Computed values

A nanosheet of SnGeBi₄Se₈ (space group No. 8) (1-layer slab) was studied in MACE-MPA-0+D3(BJ) (machine-learned potential), where its cleavage energy equals 0.4 J/m².
VScGeH (space group No. 139) was studied in r²SCAN, where its phonon-limited resistivity at 300 K along the best direction in r2SCAN equals 17.54 μΩ cm, its ratio of the highest to the lowest resistivity by direction in r2SCAN equals 2.98, its phonon-limited resistivity at 77 K by Ziman's formula equals 2.25 μΩ cm, its rise of the phonon-limited resistivity with temperature at 300 K in r2SCAN equals 0.40 % per K, its Drude lifetime of the electrons at 300 K in r2SCAN equals 15.5 fs and its plasma energy in r2SCAN equals 3.75 eV.
Within r²SCAN, Co₂Fe₅Si (space group No. 225) is found to have a largest atomic moment of 2.92 μB, a magnetisation of 2.07 T, a size of the spin polarisation at Fermi level of 13 % and a lead of parallel spins over the best other order of 243 meV per magnetic atom.
When Sb (R-3m) is measured, the cohesive energy is 264.4 kJ/mol, or 2.74 eV per atom. When Sb (hexagonal, R-3m) is measured, the density is 6.69 g/cm³ (293 K). Within PBE, Sb (space group P63/mmc) is found to have a density of 7.36 g/cm³, an energy above competing phases of 284 meV/atom, a cohesive energy of 2.41 eV/atom and a states at Fermi level of 0.67 per eV per atom.
Within r²SCAN, InScSe₂ (space group No. 166) is found to have a volume of 26 Å³ per atom.
Ta₄GdC₅ (space group No. 87) was studied in r²SCAN, where its density equals 13.12 g/cm³, its cohesive energy equals 7.96 eV/atom and its states at Fermi level equals 0.28 per eV per atom.
Within r²SCAN, PKU-5 (Al4B6O15) is found to have an electronic permittivity by r2SCAN of 2.58.
Ni₃Lu₂B₆ (space group No. 65) was studied in PET-OMat, quasi-harmonic to first order, on a structure that the potential relaxed and DFT didn't, where its mean linear thermal expansion at 300 K by a learned potential equals 7.5 10⁻⁶/K, its mean linear thermal expansion from 300 to 1000 K by a learned potential equals 9.0 10⁻⁶/K, its mean Grüneisen parameter at 300 K by a learned potential equals 1.43, its thermal pressure coefficient at 300 K by a learned potential equals 4.28 MPa/K, its thermal expansion along a at 300 K by a learned potential equals 4.6 10⁻⁶/K and its thermal expansion along b at 300 K by a learned potential equals 3.8 10⁻⁶/K.
Within HSE06, BeBaSi₂O₆ (space group No. 4) is found to have a calculated band gap of 7.2 eV.
Within PET-OMAD-S (machine-learned potential), AlGa₂P₂Sb (space group No. 119) is found to have a volume of 23 Å³ per atom.
ordered AlP₀.₅As₀.₅ (space group No. 166) was studied in MACE-MPA-0 (machine-learned potential), where its lowest optical phonon at the zone centre (negative if imaginary) equals 113.8 cm⁻¹.
Ir2FeAl (space group P4/mmm) was studied in r²SCAN, where its volume equals 13 Å³ per atom.
Experiment gives V2Mn2O7 (alpha, triclinic, P-1) an ordered moment of 5.19 μB (single crystal, for Mn, 4 K, single-crystal neutron diffraction refinement). thortveitite-type V₂Mn₂O₇ was studied in r2SCAN+U, where its largest atomic moment equals 4.13 μB, its magnetisation equals 0.83 T and its lead of parallel spins over the best other order equals 1 meV per magnetic atom.
Fe₂Ba₄O₇ (space group No. 123) was studied in r2SCAN+U, where its largest atomic moment equals 3.73 μB, its magnetisation equals 0.00 T and its lead of parallel spins over the best other order equals -177 meV per magnetic atom.
Within r2SCAN+rVV10, Pd₂AsSe₃ (space group No. 4) is found to have a net magnetic moment of 0.0 μB per atom.
Within SCAN, InAl2Sb3 (space group I-4m2) is found to have a volume of 31 Å³ per atom.
Within PET-OMAD-S (machine-learned potential), In2AlSbAs2 (space group I-4m2) is found to have a volume of 28 Å³ per atom.
Ti₂NiTe₄ (space group No. 12) was studied in r2SCAN+rVV10, where its volume equals 23 Å³ per atom.
ε-ZrH₂ was studied in optB88-vdW, where its density of states within about 0.2 eV of the Fermi level equals 0.223 states/eV per atom, its mean Fermi velocity equals 4.156 10⁵ m/s, its Drude plasma energy (mean over directions) equals 3.551 eV, its Drude plasma energy (in the basal plane) equals 3.500 eV, its Drude plasma energy (along c) equals 3.651 eV and its resistivity times mean free path, ρλ (mean over directions) equals 19.76 10⁻¹⁶ Ω m².
ordered RhGa₀.₅Al₀.₅ (space group No. 123) was studied in r²SCAN, where its spin polarisation of the current, negative for the minority spin equals 0.0 %.
Au₄Cs (space group No. 69) was studied in r²SCAN, where its density equals 9.15 g/cm³, its energy above competing phases equals 16 meV/atom, its cohesive energy equals 3.07 eV/atom and its states at Fermi level equals 0.24 per eV per atom.
Within r²SCAN, AgIrW₂ (space group No. 25) is found to have a bulk modulus of 285 GPa.
Sr in 600 nm of Ga19In17N36, doped to 1e17 cm⁻³ was studied in HSE06 multiphonon and radiative capture in SRH statistics, where its log10 of the SRH lifetime equals -9.23 s.
Within PET-OMAD-S (machine-learned potential), AlGaInP₃ (space group No. 156) is found to have a lowest optical phonon at the zone centre (negative if imaginary) of 52.20 cm⁻¹.